| formula | space group | case | theory | remark | calculated bandgap [eV] | experimental value |
|---|---|---|---|---|---|---|
| AmI3O9 | #14 | - | r²SCAN | - | 0.64 | - |
| K2Pt3PuO12 | #166 | - | HSE | - | 0.00 | - |
| Sr2AgPuO6 | #12 | - | HSE | - | 2.10 | - |
| C3H10Br3HgN | #14 | - | HSE | - | 3.78 | - |
| InAl3BiAs3 | #6 | - | AM05 | doubtful: the gap is so narrow that the bands may be crossed or inverted | 0.12 | - |
| RbBaYWO6 | #129 | - | HSE | - | 3.92 | - |
| SrMg2Zn2 | #12 | - | HSE | - | 0.00 | - |
| Sb4AlNAs4 | #82 | +1% uniaxial strain along [110] | HSE | doubtful | 0.31 | - |
| BaPb3O4 | #107 | +1.5% uniaxial strain along [100] | HSE | - | 2.74 | - |
| PbO (plumbous oxide) | #62 | - | HSE | - | 2.55 | PbO (tetragonal alpha-PbO (litharge), P4/nmm): band gap = 1.8 eV (single crystal, reflectivity) |
| Be2SnPbAs4 | #82 | at 1 GPa | HSE | - | 0.58 | - |
| Sr2CrHfO6 | #87 | - | HSE | - | 1.95 | - |
| 2H delafossite silver aluminium oxide | - | +1.12% shear strain between [11-20] and [0001] | HSE | - | 2.88 | unstrained AgAlO2 (β, cristobalite type): band gap = 2.95 eV |
| BeZn2Te3 | #9 | - | GGA-PBEsol | - | 1.94 | - |
| C6H8MnN2O4S | #63 | - | HSE | - | 4.11 | - |
| BaMn2PSb | I4mm | spins alternating (110) planes | PBEsol+SOC | - | 0.00 | - |
| Li4Al2Ti5Nb4O25 | #1 | - | r²SCAN | - | 2.79 | - |
| Lu6O3N2 | #12 | +1.5% biaxial strain in the (100) plane | HSE12 | - | 0.00 | - |
| Sm3CuSnS7 | P63 | - | r²SCAN | 4f levels left out | 1.95 | - |
| C20H26N10O14 | #2 | - | HSE | - | 2.94 | - |
| V4Cr2C3S3 | #15 | - | HSE | - | 1.20 | - |
| ordered ScIn0.5Al0.5 | #225 | - | r²SCAN | - | 0.00 | - |
| Ba2ScSnO6 | #123 | - | r²SCAN | - | 0.00 | - |
| Zr3Ir2PdAl3 | P-62m | (10-10) surface, 6.2 Å film | optB88-vdW | - | 0.00 | - |